First-principles data

[r²SCAN+rVV10, from the elastic constants] monoclinic LiSi₂P₅ (#12): longitudinal sound velocity vl (polycrystalline average) = 5.01 km/s, transverse elastic wave velocity vt of the polycrystalline material = 3.08 km/s, elastic Debye temperature = 314 K
[LDA] tetragonal LiAlI₄ (#112): density = 4.22 g/cc
[r2SCAN] hexagonal Zr₂TiO₃ (#174): density = 6.44 g/cc, E_coh = 6.93 eV per atom, DOS at EF = 0.047 per eV per atom
[revTPSS] half-Heusler MgAgSb: N(E) within ~0.2 eV of EF = 0.162 states/eV per atom, mean Fermi velocity ⟨vF⟩ = 7.119 10⁵ m/s
[PBE] Cs4NiAg2O2 (P42/mmc): density = 4.07 g/cc, decomposition energy (negative if stable) = 89 meV atom⁻¹, E_coh = 2.68 eV per atom
[r²SCAN+rVV10] trigonal Ba₂IrTaS₆ (#164): formation energy = -1.57 eV per atom
[r2SCAN] tetragonal CaPbTeO₆ (#102): shear modulus μ = 59 GPa, Young's modulus E = 155 GPa
[PBE+D3(BJ)] hexagonal GaSe (#187), freestanding sheet, 1 layer thick: cleavage energy Ecl = 0.30 J/m2
[r2SCAN] L12 Pt₃Sn(111) surface (#221): E_surf = 1.37 J/m2
[PET-OMAD-S (machine-learned potential)] tetragonal AlIn₂P₂As (#119): wavenumber of the lowest-lying optical phonon at the Brillouin zone centre (negative if imaginary) = 53.27 cm⁻¹
[r2SCAN] monoclinic LiSn (#10): resistivity ρ at 300 K = 15.1 μΩ-cm; vs observed: resistivity 30.1 μΩ cm (323 K, electrical conductivity)
[r2SCAN] hexagonal HoLu₃ (#194), NM calculation: density = 9.62 g/cc, DOS at EF = 1.733 per eV per atom
[r2SCAN] tetragonal FeIr (#123), NM calculation: density = 16.89 g/cc, E_coh = 5.59 eV per atom, DOS at EF = 1.198 per eV per atom
[PBE+D3(BJ)] rhombohedral InSe (#160), freestanding sheet, thickness of 2 layers: cleavage energy Ecl = 0.31 J/m2
[r2SCAN] monoclinic K₃CaMgSbO₆ (#5): magnetization M = 0.00 μ_B/atom
[r2SCAN] Li2PdS2 (Cmc21): theoretical energy gap = 0.86 eV
[r²SCAN+rVV10] ScNiSn (Pnma): magnetization M = 0.00 μ_B/atom
[PBEsol] rhombohedral ScGaN₂ (#166): ΘD (elastic) = 649.3 K
[r²SCAN+rVV10] triclinic GaSnO(BO₃) (#1): formation energy = -2.00 eV per atom
[r²SCAN+U] orthorhombic CrVO₄: density = 4.01 g/cc, decomposition energy (negative if stable) = -6 meV atom⁻¹
[PBE+U] cubic CaMn₃Zr₄O₁₂ (#204): largest single-site spin moment (m_max) = 4.600 Bohr magnetons
[r²SCAN+U] orthorhombic Ca₂MnO₃ (#70): average volume per atom = 12.8 A^3/atom
[PBEsol] B1 YN: theoretical energy gap = 0.08 eV; vs observed: band gap 1.5 eV
[r²SCAN+rVV10] rhombohedral Cs₂Re₂S₅ (#167): average volume per atom = 28.7 A^3/atom; vs observed: volume 29.16 Å³/atom (diffraction)
[r²SCAN+rVV10] rhombohedral LiBiSe₂ (#166): density = 6.51 g/cc, decomposition energy (negative if stable) = -21 meV atom⁻¹, E_coh = 3.22 eV per atom
[LDA] half-Heusler TaRuSb (remark: without LO-TO splitting): highest-frequency Γ mode without LO–TO splitting = 239 cm⁻¹
[r2SCAN] tetragonal GdCo₂Be₂ (#139): shear modulus μ = 52 GPa, Young's modulus E = 134 GPa
[r2SCAN] BaPd3As4 (P6/mmm): magnetization M = 0.00 μ_B/atom
[WC] TaGa3 (I4/mmm): N(E) within ~0.2 eV of EF = 0.194 states/eV per atom
[r2SCAN] orthorhombic Ca₂GeSi (#38): average volume per atom = 24.1 A^3/atom
[PBEsol] ScAl3 (Pm-3m), on the lattice of RhAl3: N(E) within ~0.2 eV of EF = 0.258 states/eV per atom, shear modulus (VRH average) = 121.1 GPa, Young's modulus (Voigt–Reuss–Hill average) = 294.9 GPa, elastic stiffness coefficient c11 = 311.5 GPa, elastic stiffness coefficient c12 = 105.2 GPa, elastic stiffness coefficient c44 = 134.8 GPa; vs observed: unstrained ScAl3 (L1_2, Pm-3m): shear modulus 68 GPa (298 K), Young's modulus 166 GPa (298 K)
[vdW-DF-cx] tetragonal Zn₂TeSe (#115): theoretical energy gap = 0.90 eV; vs observed: ZnSe0.5Te0.5 (alloy, F-43m): band gap 2.12 eV